Formula  Symmetry  System  experiment  Method  Remark  Result
Zn2(AsO4)(OH)  Pnnm  -  -  r2SCAN meta-GGA  -  average on-site force constant of Zn 153 N/m; average on-site force constant of H 286 N/m; average on-site force constant of As 777 N/m; average on-site force constant of O 289 N/m
Ag2As2O7  C2/c, No. 15  -  -  r2SCAN shifted to the HSE06 gap  -  n∞ 2.40; electronic part of the relative permittivity (εel) 5.78; refractive index at 589 nm 3.96; zero-frequency electronic birefringence Δn(0) 1.066; optical birefringence at 589 nm 3.394; photon energy at which the direct absorption coefficient reaches 1 μm⁻¹ 2.21 eV
F6RaSn  R-3, No. 148  -  -  HISS+SOC  -  theoretical minimum direct energy gap 8.679 eV
BaN2Se2Sr4  C2/m, No. 12  -  -  r2SCAN+D3(BJ)  -  lowest Γ-point phonon frequency excluding acoustic modes (imaginary reported as negative) 39.27 cm^-1; relative permittivity εr (electronic contribution, averaged over directions) 5.596; long-wavelength refractive index n∞ averaged over polarisation directions 2.365
B4V3  Immm, No. 71  -  -  r2SCAN meta-GGA  -  elastic compliance S11 at 0 K 1.64 1/TPa; elastic compliance S22 at 0 K 2.22 1/TPa; elastic compliance S33 at 0 K 1.62 1/TPa; elastic compliance S12 at 0 K -0.41 1/TPa; elastic compliance S13 at 0 K -0.15 1/TPa; elastic compliance S23 at 0 K -0.41 1/TPa
Al3Ir2Y  P6/mmm, No. 191  -  -  r2SCAN meta-GGA  -  mean atomic volume 17 Å³ per atom
Bi2Po  P21/m, No. 11  -  -  r2SCAN+rVV10  -  formation energy from the elements 0.0 eV/atom
CeO6Se2  P21/c, No. 14  -  -  r2SCAN+SOC  -  valence-band spin splitting 0.00 meV; valence-band spin-splitting constant 0.00 eV Å; spin splitting of the conduction band 0.00 meV; k-linear conduction-band spin-splitting coefficient 0.00 eV Å
Bi3Fe3O12SrTi  R3, No. 146  -  -  r2SCAN+U shifted to the HSE06 gap  -  n∞ 2.38; electronic part of the relative permittivity (εel) 5.64; refractive index at 589 nm 2.49; zero-frequency electronic birefringence Δn(0) 0.084; optical birefringence at 589 nm 0.106; Abbe number Vd 16
La2GeMoO8  I-4  -  -  r2SCAN meta-GGA  -  frequency of the strongest IR mode 780 cm^-1; highest infrared intensity among the vibrational modes 3445 km/mol; ΣI_IR 11005 km/mol; maximum polar LO phonon wavenumber 884 cm^-1
Cu6MnPd12  R-3, No. 148  -  -  r2SCAN meta-GGA  -  mass density 10.75 g cm⁻³; energy relative to the most stable decomposition products 27 meV per atom; cohesive energy 4.12 eV/atom; total DOS at the Fermi energy 0.82 per eV per atom
La2NiPd3Sn4  P-4m2, No. 115  -  -  r2SCAN meta-GGA  -  N(EF) with SOC 0.58 per eV per atom
CoH6Rb4  Im-3m, No. 229  -  -  r2SCAN meta-GGA  -  formation energy from the elements -0.2 eV/atom
Ag2MnS6Sb2  C2/m, No. 12  -  -  HSE06 hybrid DFT  -  mean atomic volume 21 Å³ per atom
Cl3CrCs  C2/c, No. 15  T = 300 K  -  r2SCAN+U+rVV10  -  size of cubic forces relative to harmonic forces in per cent for classical thermal motion 25; percentage contribution of four-phonon processes to the scattering of heat-carrying phonons 17; percent of lattice heat conduction due to interband phonon tunneling 17
CuAsSe2  -  (100) film, about 8 Å thick (on the ordered crystal's own axes), with P for the outermost As  -  DFT-LDA  -  theoretical minimum direct energy gap 0.588 eV
Bi2IrO8Pd  P2/m, No. 10  -  -  r2SCAN meta-GGA  -  magnitude of the Ir spin magnetic moment with spin-orbit coupling 0.50 Bohr magnetons
Mn2Ag  I4/mmm  -  -  DFT-LDA  not the ground state  total magnetic moment per atom 2.3 μ_B/atom
HfNiP  P63/mmc, No. 194  -  -  r2SCAN meta-GGA  -  mean Bader atomic volume of hafnium 13.0 Å^3; mean Bader atomic volume of nickel 13.0 Å^3; mean Bader atomic volume of phosphorus 17.0 Å^3
AgLaSb2  P4/nmm, No. 129  -  plasma energy 5.01 eV (single crystal, in the basal plane, 295 K, reflectivity)  r2SCAN+rVV10  -  unscreened intraband plasma energy 4.40 eV; lowest bare plasma energy over all polarisations 1.00 eV; lowest plasmon energy ħω_pl 13.12 eV; total solar absorptance of an opaque surface 49 %; fraction of daylight transmitted by a 10-nm-thick film 28 %; spectral extent of optical hyperbolicity 0.84 eV
O6PbSe2  P21/c, No. 14  electrons in the conduction band  -  r2SCAN+SOC  -  (S²σ/τ)_max at T = 300 K 8.8 ×10¹⁰ W/(m K² s); (S²σ/τ)_max at T = 600 K 23 ×10¹⁰ W/(m K² s); (S²σ/τ)_max at T = 900 K 37 ×10¹⁰ W/(m K² s)
Er5In4Ni2  Pbam, No. 55  -  -  r2SCAN meta-GGA  -  nearest-neighbour bond length d(Er–Ni) 2.70 Å; nearest-neighbour bond length d(Ni–In) 2.81 Å; nearest-neighbour bond length d(Er–In) 3.11 Å
CuGaPt6  Fm-3m, No. 225  -  -  r2SCAN meta-GGA  -  interband ε2 at 0.5 eV 64; interband ε2 at 0.75 eV 98; interband ε2 at 1 eV 78; interband ε2 at 1.25 eV 46; interband ε2 at 1.5 eV 30; interband ε2 at 2 eV 27
ordered GeTe0.5Se0.5  R3m, No. 160  substitutional F impurity at the Se site (FSe), Δμ at the growth limit of lowest defect ΔHf  -  r2SCAN+rVV10 with HSE06 band edges  -  E_form at the VBM (q = +1) 1.34 eV; E_form at the VBM (q = 0) 1.37 eV; E_form at the VBM (q = -1) 1.55 eV
Ba6Mg5Zn  Cmmm  -  -  r2SCAN meta-GGA  -  unscreened intraband plasma energy 3.47 eV; lowest bare plasma energy over all polarisations 3.13 eV; lowest plasmon energy ħω_pl 7.78 eV; negative of the ratio of the real to the imaginary part of the permittivity at 633 nm 0.12; total solar absorptance of an opaque surface 41 %; fraction of daylight transmitted by a 10-nm-thick film 36 %
InAs/In0.375Al0.625As on In0.77Ga0.23As(001)  -  -  -  HSE06+SOC  -  CBO (In0.375Al0.625As relative to InAs) 0.820 eV; VBO (InAs relative to In0.375Al0.625As) 0.264 eV; theoretical Eg(InAs) 0.315 eV; theoretical Eg(In0.375Al0.625As) 1.40 eV
NaCl-type BaO  -  -  static permittivity 34 (298 K)  DFT (PBE)  -  static dielectric constant κ 121
AgKO  I4/mmm, No. 139  interstitial H (H_{i}), Δμ at the growth limit of lowest defect ΔHf  -  r2SCAN with HSE06 band edges  -  E_form at the VBM (q = +1) 0.28 eV; E_form at the VBM (q = -1) 4.84 eV
LiSrSbS3  P21/c  -  -  r2SCAN meta-GGA  -  hull distance 1 meV per atom; cohesive energy 3.82 eV/atom; mass density 3.50 g cm⁻³; DFT+SOC formation energy -1.352 eV/atom
Ca4CrN4  P-1, No. 2  -  -  r2SCAN shifted to the HSE06 gap  -  n∞ 2.62; electronic part of the relative permittivity (εel) 6.86; refractive index at 589 nm 2.86; zero-frequency electronic birefringence Δn(0) 0.228; optical birefringence at 589 nm 0.673; photon energy at which the direct absorption coefficient reaches 1 μm⁻¹ 1.69 eV
GeP3  R-3m  -  -  r2SCAN+D4  -  total magnetic moment per atom 0.0 μ_B/atom
C7H6FNO  P21/c  -  -  r2SCAN+rVV10  -  elastic stiffness C46 1.9 GPa